Calculated properties

monoclinic CaO8P2Sn (C2/m) by MACE-MPA-0 (machine-learned potential) -> lowest optical-branch frequency at the BZ center (negative for an imaginary mode) 76.25 cm⁻¹
orthorhombic BaTiO3 (010) on top of TiCoSb (110) by r²SCAN+rVV10 with HSE06 band edges -> valence band offset ΔEv (positive if lower in TiCoSb) -3.16 eV, conduction band offset ΔEc (positive if lower in TiCoSb) -1.04 eV
Pt on SiGe(001) by r²SCAN with HSE06 band edges -> Schottky barrier height for electrons 0.934 eV, Schottky barrier height for holes 0.100 eV
Cd2Ga2O5 (R3m) by MACE-MPA-0 (machine-learned potential) -> elastic stiffness coefficient c44 22.93 GPa, Poisson's ratio from the Hill-averaged bulk and shear moduli 0.415, polycrystalline P-wave velocity 5.037 km s⁻¹, polycrystalline shear wave velocity 1.916 km s⁻¹, Debye temperature ΘD from the average sound velocity 274.3 K
monoclinic C14H16CdN2O6S(100) (C2/c), terminated by 2 H, with C2H, H and H beneath by r²SCAN+rVV10 -> out-of-plane displacement of outer hydrogen atoms (positive away from the slab centre) 0.02 Å
pyrochlore gadolinium stannate by r²SCAN -> formation energy -2.8 eV per atom
monoclinic AsNO (Cc) by B1WC -> computed minimum direct band gap 4.673 eV
tetragonal Ti6Ga2C (titanium gallium carbide) (P4/mmm) by MACE-MPA-0 (machine-learned potential) -> lowest optical-branch frequency at the BZ center (negative for an imaginary mode) 123.7 cm⁻¹
orthorhombic intermetallic Sr4Au3In (Pmm2) by r²SCAN -> reflectance dip wavelength 410 nm, reflectance at the local minimum of the reflection spectrum 32 %
AsS4Tl3 fangite by LAK -> lattice constant a 9.216 Å, b-axis length 11.307 Å, lattice parameter c 9.430 Å [observed: a = 8.894, b = 10.855, c = 9.079 Å (diffraction, on the paper's own axes)]
tetragonal intermetallic V2Pb (I4/mmm), fixed Ta2Pb cell by PET-OMat-S (machine-learned potential) -> lowest optical-branch frequency at the BZ center (negative for an imaginary mode) 94.43 cm⁻¹
PtSSe/In2Se3-tet bilayer by r²SCAN+rVV10 with HSE06 band edges (remark: this method failed a lab check: barrier for holes) -> valence band offset ΔEv (positive if lower in PtSSe) 0.501 eV
amorphous AlN, interstitial Cu, mean over sites by HSE06 (remark: this method missed its lab check in oxides; a learned potential made the glass) -> vertical CTL (+2 → +1) vs. VBM 1.36 eV, vertical charge transition level below the CBM, charge +2 to +1 2.18 eV, vertical CTL (0 → +1) vs. VBM 1.66 eV, vertical charge transition level below the CBM, charge 0 to +1 1.91 eV, vertical CTL (-1 → 0) vs. VBM 1.51 eV, vertical charge transition level below the CBM, charge -1 to 0 2.02 eV
B2 nickel monoaluminide (Pm-3m), +4.5% [110]/[001] shear strain by PBEsol -> lowest optical-branch frequency at the BZ center (negative for an imaginary mode) 273.3 cm⁻¹
rhombohedral cadmium chloride (R-3m), geometry optimized at the r²SCAN+rVV10 level by QSGW -> computed electronic band gap 6.9 eV [observed: band gap 6.4 eV (single crystal, near-normal-incidence reflectance)]
triclinic GaSe2 (gallium selenide) (P-1) by r²SCAN+rVV10 -> elastic stiffness constant C44 17.1 GPa, elastic stiffness constant C55 7.8 GPa, elastic stiffness constant C66 18.6 GPa, elastic stiffness constant C14 -3.3 GPa, elastic stiffness constant C15 0.3 GPa, elastic stiffness constant C16 0.3 GPa
rhombohedral As6Ca12N (R-3) by r²SCAN+rVV10 -> computed electronic band gap 0.0 eV
BaNpO2(PO4)·H2O (P21/c) by r²SCAN shifted to the HSE06 gap -> photon energy at which the direct absorption coefficient reaches 1 μm⁻¹ 4.16 eV, computed blueshift of the absorption onset from the bandgap 0.07 eV, photon energy at which the direct absorption coefficient reaches 10 μm⁻¹ 6.32 eV, 589 nm absorption coefficient due to k-conserving transitions 0.00 per μm, ideal PCE at 0.5 μm absorber thickness (direct transitions only) 0.0 %
Sc5Ru4Au (P4/mmm) by r²SCAN -> optical reflectivity R at 450 nm 42 %, optical reflectivity R at 550 nm 43 %, optical reflectivity R at 633 nm 41 %, optical reflectivity R at 650 nm 42 %
tetragonal intermetallic WIr2Ni (I4/mmm) by HISS -> density of electronic states g(E) within roughly 0.2 eV on either side of the Fermi level 0.437 states/eV per atom, mean carrier speed at the Fermi energy 5.731 10⁵ m/s
AmAs (R-3m) by LDA (remark: not the ground state) -> density of electronic states g(E) within roughly 0.4 eV on either side of the Fermi level 2.237 states/eV per atom, maximum local spin moment 6.012 μB
monoclinic calcium aluminum pentahydride (P21/c) by r²SCAN (remark: without LO-TO splitting) -> highest Γ-point phonon frequency 1804 cm⁻¹
hexagonal intermetallic OsAl3(20-21) (P63/mmc) by r²SCAN -> surface energy γ 1.8 J/m²
monoclinic Ca2YTaN4 (calcium yttrium tantalum nitride) (P2/m) by r²SCAN shifted to the HSE06 gap -> refractive index in the long-wavelength limit 2.86, ion-clamped dielectric constant 8.18, RI at 589 nm 3.54, optical birefringence (λ → ∞) 0.232, 589 nm birefringence 0.407, photon energy at which the direct absorption coefficient reaches 1 μm⁻¹ 1.87 eV